| Crystal | Space group | experimental value | Method | Calculated E_g (direct) [eV] | Calculated energy gap including spin-orbit interaction [eV] | Mass per unit volume [g/cm^3] | Signed distance to the hull of all other phases (positive above) [meV per atom] |
|---|---|---|---|---|---|---|---|
| barium bismuth niobate | Cmc21, #36 | BaBi2Nb2O9 (I4/mmm): band gap = 3.2 eV (powder, UV-visible absorption) | HSEsol | 3.57 | 3.51 | 7.57 | -2 |